First-principles data

Within LMBJ, BiVO5 (space group C2/c) (in the VSbO5 lattice) is found to have a calculated direct band gap of 2.533 eV.
Within LDA, GeH3Cl (space group Cmc21) is found to have a calculated direct band gap of 4.514 eV.
Within optB86b-vdW, NaCl-type SrO (biaxially strained by +3% in the (110) plane, cell otherwise fixed) is found to have a calculated direct band gap of 3.392 eV. Measurements on unstrained SrO (NaCl type, Fm-3m) find a smallest direct gap of 5.79 eV (single crystal, 2 K, direct gap at X point).
Y3GaN4 (space group C2/m) was studied in TASK, where its calculated direct band gap equals 2.299 eV.
Al5GaSb6 (space group C222) was studied in HSE, where its calculated direct band gap equals 1.588 eV.
Within r2SCAN0, B2PSb (space group Pmc21) is found to have a calculated direct band gap of 1.946 eV.
Within HSE, Na2TeO4 (space group I4/mmm) is found to have a calculated direct band gap of 3.503 eV.
ordered In0.2Al0.8P0.8Sb0.2 (space group R3m) was studied in r²SCAN, where its calculated direct band gap equals 1.125 eV.
Within HSE, InRbPH (space group P63mc) is found to have a calculated direct band gap of 2.065 eV.
CsBe4P3 (space group P4/mmm) was studied in HSE, where its calculated direct band gap equals 1.536 eV.
Bi2CuNaO2Se2 (space group P-4m2) was studied in AM05, where its calculated direct band gap equals 0.554 eV.
ordered GaSe0.75S0.25 (space group P63mc) (-2.4% isotropic strain within the (0001) plane) was studied in LDA, where its calculated direct band gap equals 1.419 eV.
ZnSe (space group P63mc) was studied in LC-ωPBE, where its calculated direct band gap equals 6.896 eV. Experimentally, ZnSe (F-43m) has a band gap of 2.69 eV (direct).
Within SOGGA11, AuCa2P (space group Fm-3m) is found to have a calculated direct band gap of 0.372 eV.
AgCuAl2Te4 (space group I-4) (+3% biaxial strain in the (100) plane, other dimensions held) was studied in evGW0@r2SCAN, where its calculated direct band gap equals 1.768 eV.
Within LC-ωPBE, B2NP (space group P3m1) (biaxially strained by +3% in the (11-20) plane, cell otherwise fixed) is found to have a calculated direct band gap of 6.543 eV.
SrCaGe2TeS3 (space group Pm) was studied in GGA-PBEsol, where its calculated direct band gap equals 1.166 eV.
Within GW (G0W0 from PBEsol), Hg2Be3Se3Te2 (space group Cm) is found to have a calculated direct band gap of 1.156 eV.
Within r2SCAN+rVV10, N (space group P63/mmc) is found to have a calculated direct band gap of 7.313 eV. Experiment gives N2 (Pa-3) an optical gap of 8.5 eV (film, 6 K, VUV absorption).
MgCN2 (110) (space group I-42d) (film thickness 9.5 Å) was studied in HSE (remark: doubtful: the cells may differ in a second way, such as a distortion that only some of them made, so their differences needn't come from the stated change), where its calculated direct band gap equals 5.217 eV.
Within evGW@r2SCAN, Al3In3As4P2 (space group Cm) (P = 1 GPa) is found to have a calculated direct band gap of 1.934 eV.
Al2TeSe4 (space group I4/m) (P = 1 GPa) was studied in HSE, where its calculated direct band gap equals 2.610 eV.
Within B3PW91, Zn2GeTe4 (space group I-42m) (under uniaxial strain of -1.5% in the [100] direction) is found to have a calculated direct band gap of 2.083 eV.
Within HSE, the (010) surface of MgCd4SeTe4 (space group Cm) (6.8 Å film) is found to have a calculated direct band gap of 2.432 eV.
Within GGA-PBEsol, ordered Mg0.5Hg0.25Zn0.25Se (space group P3m1) (in the Mg2HgZnS4 lattice) is found to have a calculated direct band gap of 0.907 eV.
Within HSE, Sr2ZnWO6 (space group I4/m) is found to have a calculated direct band gap of 4.805 eV.
stannite-type CdCu2GeTe4 (under +4.5% shear between [110] and [001]) was studied in HSE, where its calculated direct band gap equals 0.641 eV, its E(ε) − E(0) equals 5.091 meV atom⁻¹ and its tangential stress equals 1.428 GPa.
Al2PbBr6 (space group R3) was studied in HSEsol, where its calculated direct band gap equals 3.397 eV.
scheelite-type MoCaO4 (space group I41/a) (under +6.75% shear between [110] and [001]) was studied in ωB97X, where its calculated direct band gap equals 10.19 eV. Measurements on unstrained MoCaO4 (tetragonal scheelite, I41/a) find a band gap of 3.79 eV (powder, UV-vis diffuse reflectance).
ordered SrCaMg0.5Cd0.5P2 (space group Cm) (under uniaxial strain of +1% in the [100] direction) was studied in Hartree-Fock, where its calculated direct band gap equals 7.462 eV.
Mg2BeS3 (space group Cc) (+1.5% shear strain between [010] and [001]) was studied in v2-sregTM, where its calculated direct band gap equals 3.708 eV.
Within GW (G0W0 from r2SCAN), Bi2PbS4 (space group R-3m) (biaxially strained by -3% in the (0001) plane, cell otherwise fixed) is found to have a calculated direct band gap of 1.087 eV.